Task: estimate the r²SCAN+rVV10 with HSE06 band edges result for a vacancy on the Mg sublattice in ordered Mg$_{0.5}$Cd$_{0.5}$Te (No. 26) (remark: further charges may be stable).
Answer: zero phonon line (electron capture at charge -1) 1.28 eV, relaxation energy (electron capture at charge -1) 0.35 eV, mean phonon energy (electron capture at charge -1) 17 meV, lower bound on the Huang Rhys factor (electron capture at charge -1) 21.0, classical barrier to nonradiative capture (electron capture at charge -1) 0.61 eV and emission peak if radiative (electron capture at charge -1) 0.92 eV

Q: What does AMSET without the carriers' screening of phonons (r²SCAN's bands fitted to HSE06's, with spin-orbit coupling) give for AgZnGaS$_3$ (No. 8)?
A: The share of polar phonons in the pure crystal's scattering of holes at 600 K is 93 %, the ratio of the best axis's peak power factor with holes at 600 K by AMSET to the worst axis's at that doping is 73.0, the peak power factor with holes at 600 K by AMSET along the best axis is 18.9 μW/(cm K²), the conductivity with 10¹⁹ holes per cm³ at 600 K by AMSET is 9 S/cm and the mobility with 10¹⁹ holes per cm³ at 600 K by AMSET is 6 cm²/(V s).

Task: estimate the DFT-HSE06 result for the In 3d5/2 core level of CuPt-ordered In$_{0.5}$Ga$_{0.5}$P.
Answer: binding energy from the valence band top 441.13 eV

Task: estimate the DFT-HSE06 result for FeVTe3 (P21/m).
Answer: computed band gap 0.00 eV

Q: What does DFT-r2SCAN give for HfNbMn$_2$ (No. 123)?
A: The computed band gap is 0.00 eV.

Task: estimate the DFT-r2SCAN result for La$_2$Cu$_4$AlSn$_3$ (No. 115).
Answer: interband ε2 (3 eV) 13 and interband ε2 (5 eV) 9.0

Q: What does r²SCAN+U give for Bi2UO6 (P-3m1)?
A: The volume is 13.9 Å³ per atom.

Task: estimate the r²SCAN with HSE06 band edges result for crystalline NbTaN2 on amorphous ZrO2 with 2 O/nm² between them (remark: a learned potential made the glass; doubtful).
Answer: hole barrier 3.80 eV

Q: What does AM05 give for MgMnCoPt (No. 111)?
A: The magnetic moment is 1.13 μB per atom.

Q: What does DFT-r2SCAN give for CaNiSi2 (Cmcm)?
A: The rms displacement at 298 K (Si, a) is 0.093 Å, the rms displacement at 298 K (Si, b) is 0.076 Å and the rms displacement at 298 K (Si, c) is 0.077 Å.

Task: estimate the r²SCAN+rVV10 result for C$_6$H$_4$CsNO$_3$ (No. 14).
Answer: volume 12.1 Å³ per atom
Experiment gives it a volume of 12.73 Å³/atom (296 K, diffraction).

Q: What does DFT-r2SCAN give for Ba$_2$Mg$_4$Zn$_3$In (No. 115)?
A: The field gradient Vzz (Ba) is -1.05 ×10²¹ V/m², the field gradient's asymmetry (Ba) is 0.28, the quadrupole coupling size (Ba) is 5.99 MHz, the highest NQR line (Ba) is 3.03 MHz, the field gradient Vzz (In) is -11.7 ×10²¹ V/m² and the field gradient's asymmetry (In) is 0.00.

Task: estimate the r²SCAN+rVV10 shifted to the HSE06 gap result for I3Cl (Cmc21).
Answer: refractive index at 589 nm (along a) 1.69, refractive index at 589 nm (along b) 2.76 and refractive index at 589 nm (along c) 3.25

Q: What does r²SCAN + spin-orbit coupling give for CB electrons in beryllium hypophosphite (No. 92)?
A: The Seebeck coefficient at 300 K (doping 1e+18 per cm³) is -684 μV/K, the Seebeck coefficient at 300 K (doping 1e+19 per cm³) is -486 μV/K, the Seebeck coefficient at 300 K (doping 1e+20 per cm³) is -295 μV/K and the Seebeck coefficient at 300 K (doping 1e+21 per cm³) is -122 μV/K.

Task: estimate the DFT-r2SCAN result for BaHgOsO$_6$ (No. 5).
Answer: energy above hull 53 meV/atom, cohesive energy 4.46 eV/atom, density 6.63 g/cm³ and formation energy with spin-orbit coupling -1.385 eV/atom

Q: What does SevenNet-0 (machine-learned potential) give for Lu2AsTe (R3m)?
A: The elastic constant C44 is 31.15 GPa, the Poisson's ratio (Hill average) is 0.304, the longitudinal speed of sound in a polycrystal is 3.521 km/s, the transverse speed of sound in a polycrystal is 1.870 km/s and the elastic Debye temperature is 210.9 K.

Task: estimate the r²SCAN+U result for Co$_3$F$_8$·2H$_2$O (No. 2).
Answer: volume 10.4 Å³ per atom

Task: estimate the optB86b-vdW result for YbAgGe (No. 189).
Answer: formation energy -0.54 eV per atom

Q: What does DFT-r2SCAN give for Ni$_5$PdSe$_8$ (No. 216)?
A: The elastic constant (C11) is 127 GPa, the elastic constant (C12) is 74.9 GPa and the elastic constant (C44) is 32.8 GPa.

Task: estimate the DFT-HSE06 result for Tl$_2$CdRuO$_6$ (No. 146).
Answer: computed band gap 0.00 eV

Task: estimate the r²SCAN+rVV10 result for the (131) surface of Y6GaTe3Se2 (C2/m).
Answer: work function 3.09 eV

Q: What does r²SCAN+rVV10 give for C$_{15}$H$_{10}$F$_6$S$_2$ (No. 2)?
A: The electron density of states mass is 12 m_e, the effective density of conduction states at 300 K is 1.1e+21 per cm³, the distance to the next conduction band is 0.05 eV, the hole mass is 12 m_e, the hole density of states mass is 13 m_e and the effective density of valence states at 300 K is 1.1e+21 per cm³.

Q: What does r²SCAN+rVV10 give for Ti$_3$Te$_4$ (No. 12)?
A: The magnetic moment is 0.05 μB per atom.

Q: What does PBEsol+DMFT at 600 K with a fixed double counting give for Mn$_2$Fe (No. 139)?
A: The magnetic ions' share of the states at the poorer edge of the gap by DMFT, taken as 0 if there is no gap or a wide band sets it is 0.00 % and the mean lasting moment of the Mn atoms by DMFT is 2.99 μB.